DFT results

HSE06 with 50% exact exchange run on SnTe (tin telluride) (space group R-3m), share: 50 finished: HSE06 gap at a Fock exchange fraction of 50% = 0.07 eV [experimental value: SnTe (NaCl type, Fm-3m): band gap 0.3 eV]
r2SCAN+rVV10 run on Ca2Mn3O8 (space group R-3m) (remark: the magnetic order is undecided) finished: largest atomic magnetic moment = 2.54 μ_B, J_s = 0.70 T, magnetic energy difference ΔE = E_other − E_FM (lowest-energy other order) = 0.0 meV per magnetic atom [experimental value: Ca2Mn3O8 (C2/m): ordered moment 2 μB (for Mn, 4 K, neutron powder diffraction)]
DFT (r2SCAN) run on CaCu4Al (space group Cmmm) finished: formation energy from the elements = -0.21 eV per atom
GW (G0W0 from PBE) run on CaMg2N2 (calcium magnesium nitride) (space group P-3m1), -2.4% biaxial strain in the (0001) plane finished: calculated E_g (direct) = 3.289 eV [experimental value: unstrained CaMg2N2 (trigonal P-3m1): band gap 3.2 eV (powder, 300 K, diffuse reflectance)]
DFT (PBEsol) run on antifluorite lithium selenide finished: calculated E_g (direct) = 3.368 eV
DFT (r2SCAN) run on IrLaSi (space group P213) finished: net spin moment = 0.00 Bohr magnetons per atom
r2SCAN+U fit to orders, mean field run on AsFNi2O4 (space group I41/amd), transition: Néel finished: mean-field Néel temperature T_N from energy mapping = 32 K
DFT (r2SCAN) run on CuAlTe2 (copper aluminum ditelluride) (space group Pna21) finished: ρ_calc = 5.24 g/cm3, E_hull (compound itself excluded from the hull) = 8 meV per atom, atomization energy per atom = 3.42 eV per atom [experimental value: CuAlTe2 (chalcopyrite, I-42d): density 5.5 g/cm³]
DFT (r2SCAN) run on KCuSe (space group P63/mmc) finished: ρ_calc = 4.18 g/cm3, atomization energy per atom = 3.23 eV per atom
r2SCAN+U+rVV10 run on Ag3Cl6Fe (space group R3) finished: ρ_calc = 4.47 g/cm3, E_hull (compound itself excluded from the hull) = 13 meV per atom
r2SCAN+rVV10 run on Cl9K3Sb2 (space group P321) finished: average volume per atom = 30.8 Å3/atom
r2SCAN+rVV10 run on BaS5Sr2Ti (space group I4/mcm) finished: ρ_calc = 3.83 g/cm3, E_hull (compound itself excluded from the hull) = 20 meV per atom, atomization energy per atom = 5.12 eV per atom
HSEsol run on Cu2Mg2Se2S (space group P-3m1), no spin finished: calculated minimum vertical gap between the valence and conduction bands = 1.74 eV, ρ_calc = 4.95 g/cm3
r2SCAN+rVV10 run on Cs2O2 (cesium peroxide) (space group Immm) finished: ρ_calc = 4.86 g/cm3, E_hull (compound itself excluded from the hull) = -88 meV per atom, atomization energy per atom = 3.04 eV per atom [experimental value: density 4.74 g/cm³ (powder, X-ray density)]
an optimally tuned hybrid (PBE-based) run on anti-K2NiF4-type Ca4OSb2 finished: optimally tuned α_SR = 33.9 %, spatial spread of the Wannier orbital on which the hybrid functional is tuned = 3.69 Å²
DFT (r2SCAN) run on Al2Ni3V (space group P-3m1) finished: bulk modulus = 191 GPa